Calculated properties

zinc-blende ZnSe in F-43m, no. 216, N_Se–N_Se center; HSE06 (remark: the host may rearrange around N_Se–N_Se(+2)); trap level Et − Ev (3+/2+) 0.33 eV; trap depth Ec − Et (3+/2+) 2.09 eV; trap level Et − Ev (2+/2-) 0.94 eV; trap depth Ec − Et (2+/2-) 1.48 eV
Ca6Ag3N in P21/c; r2SCAN; ΔEf -0.40 eV/atom
BaFeSi4O10 in P4/ncc; revTPSS; ΔEf -2.65 eV/atom
CrFeIr2 intermetallic in P4/mmm, no. 123; r2SCAN; volume per atom 13.4 Å3/atom
Ti4V2Mo5 intermetallic in P-1, no. 2; r2SCAN; single-crystal elastic constant C45 7.6 GPa; single-crystal elastic constant C46 -13.4 GPa; single-crystal elastic constant C56 1.5 GPa
NiRh2S2 (nickel rhodium sulfide) in Ibam, no. 72; r2SCAN; imaginary dielectric function ε2 (interband only) at 3 eV 16; imaginary dielectric function ε2 (interband only) at 5 eV 4.9
Fm-3m Cu(111) on Pm-3m NbO(100); r2SCAN+rVV10; ideal work of separation (W_sep) 3.29 J/m²; smallest cross-interface atomic separation 2.56 angstrom; Φ(film) − Φ(substrate) 1.61 eV
rutile SnO2 in P42/mnm; LDA; calculated electronic band gap 0.97 eV; vs expt.: band gap = 3.6 eV (tetragonal)
Cs2Pd3Se4 (cesium palladium selenide) in Fmmm, no. 69, p-type carriers; r2SCAN+SOC (remark: The undoped crystal's own electrons and holes change the coefficient by 10 μV/K or more up to 10¹⁸ per cm³ at 900 K, and the second set's often at heavier doping and lower temperature too. Those values hang on the gap, and on giving electrons and holes the same relaxation time. r2SCAN usually makes a gap too narrow. HSE06 gives these bands a gap of 1.80 eV); Seebeck coefficient α for a doping density of 1e+18/cm³ at 300 K 657 μV K⁻¹; Seebeck coefficient α for a doping density of 1e+19/cm³ at 300 K 458 μV K⁻¹; Seebeck coefficient α for a doping density of 1e+20/cm³ at 300 K 263 μV K⁻¹; Seebeck coefficient α for a doping density of 1e+21/cm³ at 300 K 84 μV K⁻¹
a-ZnO-SnO2-ZrO2-Al2O3 (31.3 mol% SnO2, 24.6 mol% ZrO2 and 11.7 mol% Al2O3, balance ZnO); r2SCAN+rVV10 (remark: a learned potential made the glass); harmonic lattice specific heat CV at 100 K 0.188 kJ/(kg K); harmonic lattice specific heat CV at 150 K 0.286 kJ/(kg K); harmonic lattice specific heat CV at 200 K 0.364 kJ/(kg K); harmonic lattice specific heat CV at 250 K 0.423 kJ/(kg K); harmonic lattice specific heat CV at 300 K 0.467 kJ/(kg K); harmonic lattice specific heat CV at 400 K 0.524 kJ/(kg K)
SnMoF5 in C2/c, 119Sn Mössbauer spectrum; r2SCAN; Sn Mössbauer isomer shift with respect to CaSnO3 or SnO2 3.95 mm/s; quadrupole splitting ΔEQ of Sn 1.37 mm/s; Sn-site Vzz -15.6 ×10²¹ V/m²; asymmetry parameter of the electric field gradient at Sn 0.62
lanthanum gallium garnet (La3Ga5O12) in Ia-3d, no. 230; r2SCAN with the gap of HSE06, with independent particles; maximum principal index of refraction at λ = 450 nm 1.98
BaCa2Sb2 (barium calcium antimonide) in P-3m1, no. 164; HSE06+SOC; equilibrium electron-hole pair density of the undoped crystal at 900 K 6.6e+15 cm^-3
As1 Mg1 Sb1 Sr2 in Cmc21, no. 36; PET-OMat-S (machine-learned potential); ΔEf -0.99 eV/atom
NbNi5Ga4 intermetallic in P4/mmm, no. 123; r2SCAN; color coordinate L* 72; color coordinate a* 2; CIELAB yellow-blue coordinate b* -2; chroma C* 3
CsK2F3 (cesium potassium fluoride) in P-3m1, no. 164; r2SCAN; conduction-band density-of-states effective mass 0.52 m_e; CB effective density of states at 300 K 9.5e+18 cm^-3; gap to the next-higher conduction band 0.80 eV; effective hole mass 15 m_e; density-of-states mass md* for holes 27 m_e; effective density of states for holes at T = 300 K 3.5e+21 cm^-3
Mg2Pd8In in C2/m; r2SCAN; n(Pd 4d) per atom summed over filled states 9.5; palladium 4d band centre (filled states only, Fermi level at zero) -2.58 eV; n(In 5s) per atom summed over filled states 1.1; indium 5s band centre (filled states only, Fermi level at zero) -6.25 eV; n(In 5p) per atom summed over filled states 2.0; indium 5p band centre (filled states only, Fermi level at zero) -3.62 eV
Mn2Fe3 intermetallic in P4/mmm, no. 123; r2SCAN; unscreened free-carrier plasma energy ħω_p 2.63 eV; minimum unscreened plasma energy over polarizations 2.35 eV; position of the lowest plasmon resonance 10.97 eV; negative of the ratio of the real to the imaginary part of the permittivity at 633 nm 0.12; solar absorptance αs (opaque) 37 %; daylight transmission at 10 nm thickness 16 %
copper tantalum selenide (110)/ceria(110) heterojunction; r2SCAN+rVV10 with HSE06 band edges; valence band step from the substrate to the film 1.78 eV; conduction band step from the substrate to the film 0.701 eV
ThRh2B2C in I4/mmm; r2SCAN; energy of the highest-frequency phonon mode 150 meV
Th6Mn23 intermetallic in Fm-3m, no. 225; r2SCAN; mean Bader atomic volume of thorium 26.0 Å³; mean Bader atomic volume of manganese 16.3 Å³
Zr2Mn3In intermetallic in R-3m, no. 166, under an applied pressure of 5 GPa; HSE06; calculated electronic band gap 0.00 eV
Cr1 F6 Ge2 in P-1, no. 2, 2D slab, 2-layer slab; LDA+U; largest local magnetic moment (spin contribution) 3.120 μ_B
cesium nickel tribromide (CsNiBr3) in P63/mmc, no. 194; r2SCAN+U+rVV10; G-modulus 10.5 GPa; Young's modulus E 26.7 GPa; negative ratio of transverse to axial strain 0.28; volumetric mass density 4.78 g/cm3; bulk modulus B 19.8 GPa; universal anisotropy index A^U 1.3
Cs2AcPu3O12 (cesium actinium plutonium oxide) in C2/m, no. 12; r2SCAN+U; VBM offset between the two spin channels 0.57 eV; absolute difference between majority- and minority-spin CBM energies 0.23 eV
ZrRuNiAl intermetallic in F-43m, no. 216; WC; calculated electronic band gap 0.00 eV
InSb2S4Cl in C2/m; rev-vdW-DF2; volume per atom 24.4 Å3/atom; vs expt.: volume = 24.32 Å³/atom (293 K, diffraction)
SrFeF5 in P21/c, (010) surface, ending in half a plane of F over F, from the bulk band edges; r2SCAN+U; surface electron affinity χ 4.71 eV
lithium hexafluoroplumbate(IV) (Li2PbF6) in P-31m, no. 162; r2SCAN; me* 0.93 m_e
Sc2IrO5 in C2/c; r2SCAN; ΔEf -2.66 eV/atom
Pt8Te (platinum telluride) in I4/mmm, no. 139; r2SCAN; imaginary dielectric function ε2 (interband only) at 0.5 eV 89; imaginary dielectric function ε2 (interband only) at 0.75 eV 96; imaginary dielectric function ε2 (interband only) at 1 eV 75; imaginary dielectric function ε2 (interband only) at 1.25 eV 66; imaginary dielectric function ε2 (interband only) at 1.5 eV 50; imaginary dielectric function ε2 (interband only) at 2 eV 29
As2 Ce1 Cu2 O2 U1 in P4mm, no. 99; r2SCAN; density of states at the Fermi level with spin-orbit coupling 0.64 per eV per atom